At the a learned potential, harmonic, at constant volume, on a structure that the potential relaxed and DFT didn't level, RbCdP (P63/mmc) shows a harmonic heat capacity at 298 K by a learned potential of 71.1 J/(mol K).
At the PBEsol level, K (Im-3m) (at 6 GPa) shows a mean linear thermal expansion coefficient at 300 K of 9.563 10⁻⁶/K, a mean Grüneisen parameter at 300 K of 0.591, a heat capacity at constant pressure at 300 K of 25.15 J/(mol K) and an entropy at 298.15 K of 49.71 J/(mol K). In experiments on K (Im-3m) at ambient pressure, the Grüneisen parameter is 1.34 (293 K, from expansion), the heat capacity is 29.58 J/(mol K) (298.15 K) and the standard entropy is 64.18 J/(mol K) (298.15 K). In experiments on K (bcc, Im-3m) at ambient pressure, the linear thermal expansion coefficient is 83 10⁻⁶/K (293 K).
At the PBEsol, quasi-harmonic to first order, at constant pressure level, ZrTa (P4/nmm) shows a heat capacity at constant pressure at 300 K by PBEsol of 50.8 J/(mol K).
According to r²SCAN+rVV10, harmonic, at constant volume, FrSrSb (P4/nmm) has a harmonic heat capacity at 298 K by r2SCAN of 73.8 J/(mol K).
According to PET-OMAD-S (machine-learned potential), Li2InGaTe4 (I-4) has a mean linear thermal expansion coefficient at 300 K of 12.39 10⁻⁶/K, a mean Grüneisen parameter at 300 K of 0.785, a heat capacity at constant pressure at 300 K of 188.32 J/(mol K) and an entropy at 298.15 K of 318.16 J/(mol K).
According to PBEsol, Al3PSb2 (Imm2) has a lowest optical phonon at the zone centre (negative if imaginary) of 61.62 cm⁻¹, a mean linear thermal expansion coefficient at 300 K of 3.633 10⁻⁶/K, a mean Grüneisen parameter at 300 K of 0.481, a heat capacity at constant pressure at 300 K of 133.26 J/(mol K) and an entropy at 298.15 K of 176.64 J/(mol K).
At the r²SCAN, harmonic level, FeNiSi2 (P21) (element: Ni) shows a ratio of the lowest phonon gap's upper edge to its lower (1 if there is no gap) by r2SCAN of 1, a zero-point energy by r2SCAN of 53.6 meV per atom, a vibrational entropy at 298 K by r2SCAN of 81.6 J/(mol K), a mean frequency of Ni's vibrations by r2SCAN of 210 cm⁻¹, a mean force constant of Ni by r2SCAN of 170 N/m and a root-mean-square displacement of Ni along one axis at 0 K by r2SCAN of 0.0389 Å.
According to PBEsol, CaMg2Bi2 (P-3m1) (P = 2 GPa) has an entropy at 298.15 K of 194.00 J/(mol K).
According to a learned potential, quasi-harmonic to first order, at constant pressure, on a structure that the potential relaxed and DFT didn't, LaRh6CuGa9 (I4mm) has a heat capacity at constant pressure at 300 K by a learned potential of 413 J/(mol K).
At the a learned potential, harmonic, at constant volume, on a structure that the potential relaxed and DFT didn't level, PtPb2 (Pa-3) shows a harmonic heat capacity at 298 K by a learned potential of 73.5 J/(mol K).
According to PBEsol, gamma-CuI (F-43m) has a mean linear thermal expansion coefficient at 300 K of 13.94 10⁻⁶/K, a mean Grüneisen parameter at 300 K of 1.341, a heat capacity at constant pressure at 300 K of 49.38 J/(mol K) and an entropy at 298.15 K of 88.90 J/(mol K). Measurements on CuI (F-43m) find a linear thermal expansion coefficient of 19.2 10⁻⁶/K, a heat capacity of 54.18 J/(mol K) (298 K) and a standard entropy of 96.4 J/(mol K) (298.15 K).
At the a learned potential, harmonic, on a structure that the potential relaxed and DFT didn't level, NaLiSO4 (P-3) shows a ratio of the lowest phonon gap's upper edge to its lower (1 if there is no gap) by a learned potential of 1.21, a zero-point energy by a learned potential of 88.4 meV per atom and a vibrational entropy at 298 K by a learned potential of 140.7 J/(mol K).
At the a learned potential, harmonic, on a structure that the potential relaxed and DFT didn't level, Ge3SeS5 (Cc) shows a ratio of the lowest phonon gap's upper edge to its lower (1 if there is no gap) by a learned potential of 1.19, a zero-point energy by a learned potential of 43.1 meV per atom and a vibrational entropy at 298 K by a learned potential of 272.7 J/(mol K).
According to r²SCAN+U, harmonic, at constant volume, BeNiF6 (R-3) has a harmonic heat capacity at 298 K by r2SCAN+U of 153.6 J/(mol K).
According to r²SCAN, quasi-harmonic to first order, at constant pressure, with the electrons' part, if any, La4Si3 (I-43d) has a heat capacity at constant pressure at 300 K by r2SCAN of 169.4 J/(mol K).
According to PBEsol, In2AlN3 (P-3m1) has a lowest optical phonon at the zone centre (negative if imaginary) of 113.7 cm⁻¹, a mean linear thermal expansion coefficient at 300 K of 10.46 10⁻⁶/K, a thermal expansion coefficient across the c axis at 300 K of 10.85 10⁻⁶/K, a thermal expansion coefficient along the c axis at 300 K of 9.698 10⁻⁶/K, a mean Grüneisen parameter at 300 K of 2.109 and a heat capacity at constant pressure at 300 K of 123.00 J/(mol K).
According to PBEsol, anatase (TiO2) (P = 7.5 GPa) has a lowest optical phonon at the zone centre (negative if imaginary) of 152.6 cm⁻¹, a mean linear thermal expansion coefficient at 300 K of 3.734 10⁻⁶/K, a mean Grüneisen parameter at 300 K of 0.783, a heat capacity at constant pressure at 300 K of 54.75 J/(mol K) and an entropy at 298.15 K of 49.98 J/(mol K). Measurements on TiO2 (anatase, I41/amd) at ambient pressure find a linear thermal expansion coefficient of 10.2 10⁻⁶/K (polycrystal), a heat capacity of 56.98 J/(mol K) and a standard entropy of 49.92 J/(mol K) (298 K). Measurements on TiO2 (rutile, P42/mnm) at ambient pressure find a Grüneisen parameter of 1.657 (298 K, thermal, from Hill average bulk modulus, resonance).
At the PBEsol level, ZrTaC2 (P4/mmm) shows a lowest optical phonon at the zone centre (negative if imaginary) of 196.0 cm⁻¹, a mean linear thermal expansion coefficient at 300 K of 5.612 10⁻⁶/K, a thermal expansion coefficient across the c axis at 300 K of 5.794 10⁻⁶/K, a thermal expansion coefficient along the c axis at 300 K of 5.249 10⁻⁶/K, a mean Grüneisen parameter at 300 K of 1.845 and a heat capacity at constant pressure at 300 K of 75.32 J/(mol K).
At the LDA level, B1 BaO (P = 6 GPa) shows a heat capacity at constant pressure at 300 K of 46.52 J/(mol K) and an entropy at 298.15 K of 66.70 J/(mol K). In the lab, BaO (Fm-3m) at ambient pressure shows a heat capacity of 47.3 J/(mol K) (298.15 K) and a standard entropy of 70.2 J/(mol K) (298 K).
According to PBE, LiF (Fm-3m) (P = 20 GPa) has a mean linear thermal expansion coefficient at 300 K of 13.69 10⁻⁶/K, a mean Grüneisen parameter at 300 K of 1.359, a heat capacity at constant pressure at 300 K of 36.68 J/(mol K) and an entropy at 298.15 K of 26.20 J/(mol K). Experimentally, LiF (Fm-3m) at ambient pressure has a linear thermal expansion coefficient of 34.8 10⁻⁶/K (323 K), a Grüneisen parameter of 1.58 (283 K) and a heat capacity of 41.6 J/(mol K) (298.15 K, evaluated compilation). Experimentally, LiF (cubic, Fm-3m) at ambient pressure has a standard entropy of 35.9 J/(mol K) (298 K).
At the harmonic phonons (r²SCAN+U, with PBEsol+U's Born charges) level, Li3NiMnO5 (P2/c) shows a mean phonon frequency by r2SCAN+U of 401 cm⁻¹, a top of the phonon spectrum by r2SCAN+U of 725 cm⁻¹, a zero-point energy by r2SCAN+U of 74.6 meV per atom and a harmonic heat capacity at 298 K by r2SCAN+U of 182 J/(mol K).
At the a learned potential, harmonic, on a structure that the potential relaxed and DFT didn't level, KNaB2O4 (R3) (element: Na) shows a ratio of the lowest phonon gap's upper edge to its lower (1 if there is no gap) by a learned potential of 1.37, a zero-point energy by a learned potential of 97.1 meV per atom, a vibrational entropy at 298 K by a learned potential of 154.4 J/(mol K), a mean frequency of Na's vibrations by a learned potential of 154 cm⁻¹ and a root-mean-square displacement of Na along one axis at 298 K by a learned potential of 0.157 Å.
According to PBEsol, harmonic, at constant volume, TiSiSe (P4/nmm) has a harmonic heat capacity at 298 K by PBEsol of 66.0 J/(mol K).
According to PBEsol, quasi-harmonic to first order, at constant pressure, with the electrons' part, if any, La2Rh3Si5 (Ibam) has a heat capacity at constant pressure at 300 K by PBEsol of 233 J/(mol K).